We ran DFT (PBEsol) on NiAs-type CrSb (P6_3/mmc) and found that its resistivity at 300 K (a) is 32 μΩ cm and its resistivity at 300 K (c) is 45 μΩ cm. As measured, it has a resistivity of 52.7 μΩ cm (single crystal, in the basal plane, 300 K, AC four-point) and a resistivity of 57 μΩ cm (300 K).